## amorphous Zn50Ga23Sn15W12 oxide
r²SCAN+rVV10 results
remark: a learned potential made the glass
ρ: 6.03 g/cc

## BaAtCl (Pnma, no. 62)
r²SCAN+rVV10 results
convex hull distance ΔE_hull: 0.0 meV/atom
mass density: 5.92 g/cc
E_form (SOC): -2.394 eV per atom

## CsCo₂PuBr₈ (R3̄, no. 148)
r²SCAN+U+rVV10 shifted to the HSE06 gap results
long-wavelength refractive index: 1.81
optical dielectric constant: 3.26
refractive index at a wavelength of 589 nm: 1.84
static electronic birefringence: 0.030
birefringence (λ = 589 nm): 0.036
νd: 32

## NpTe (Pm-3m)
r²SCAN+rVV10 results
ΔEf: -1.2 eV per atom

## anatase TiO₂, interstitial Zn (Znᵢ)
DD-RSH-CAM results
remark: further charges may be stable
zero-phonon line (ZPL) for hole capture at q = +1: 3.98 eV
lattice relaxation energy for hole capture by the +1 charge state: 0.94 eV
mean phonon energy Eph for capture of a hole by the +1 charge state: 94 meV
lower bound on the HR factor for hole capture at charge +1: 10.1
peak photon energy emitted if hole capture by the +1 charge state is radiative: 3.04 eV

## Ag₂MnSeO₆ (R3, no. 146), using the Ag₂MnTeO₆ cell parameters
HSE results
max. atomic spin moment ms: 3.085 Bohr magnetons
median optical transition energy: 5.762 eV

## Ca₂AgZn₃Sn₄ (P4̄m2, no. 115)
r²SCAN results
volume-specific absorption cross-section σ_abs/V of a small sphere in H₂O (400–700 nm): 11 μm²/μm³
volume-specific absorption cross-section σ_abs/V of a small sphere in H₂O (700–1350 nm): 5.6 μm²/μm³

## ZnP₂ (R3m, no. 160), (112̄0) plane strained biaxially by -0.5%
PET-OMAD-S (machine-learned potential) results
volume: 16 A^3/atom
observed: unstrained ZnP2 (P41212): volume = 19.99 Å³/atom (diffraction)

## delta-Al₃Ni₂ (P3̄m1, no. 164), Pb substitutional on Al (PbAl) (11-fold site), 1 of 18 replaced
rev-vdW-DF2 results
remark: doubtful: it includes the strain energy of another functional's geometry
substitution energy E_sub: 2.2 eV

## Nb₄O₅(201) surface (P4₂/nmc, no. 137)
r²SCAN results
adsorption energy of the undissociated NH₃ molecule with the r²SCAN meta-GGA: -1.25 eV

## Zn4O(AsO4)2 (P21/c)
r²SCAN results
ratio of bulk to shear moduli (K/G): 2.66
speed of longitudinal sound waves: 5.59 km s⁻¹
transverse sound velocity: 2.80 km s⁻¹
average elastic wave velocity vm: 3.14 km s⁻¹
θ_Debye: 409 K
κ_min: 1.2 W/m·K

## La₆IrO₁₂(0001) surface (R3̄, no. 148), terminated by 3 O over 3 O and 3 La, from the bulk band edges
HSE results
surface electron affinity χ: 4.0 eV

## Mg₂Pt₃O₈ (C2/m, no. 12)
HSE results
optical dielectric constant: 4.97
n: 2.23
birefringence δ: 0.535
reflectivity below the band gap: 0.145
optical polarizability: 20.5 Å³ per formula unit

## Sc₂Rh₂Au (P4/mbm, no. 127)
r²SCAN results
volume-specific absorption cross-section σ_abs/V of a small sphere in H₂O (400–700 nm): 15 μm²/μm³
volume-specific absorption cross-section σ_abs/V of a small sphere in H₂O (700–1350 nm): 4.5 μm²/μm³

## HgMg3Te4 (Amm2)
CHGNet 0.3.0 (machine-learned potential) results
lowest Γ-point phonon frequency excluding acoustic modes (imaginary reported as negative): 18.73 cm-1

## Zr₂Co₆B (Fm3̄m, no. 225)
r²SCAN+DMFT at 600 K with a fixed double counting, paramagnetic, with an assumed rate for phonons results
remark: with mostly assumed scattering
dc resistivity ρ at T = 600 K (DMFT): 50 μΩ cm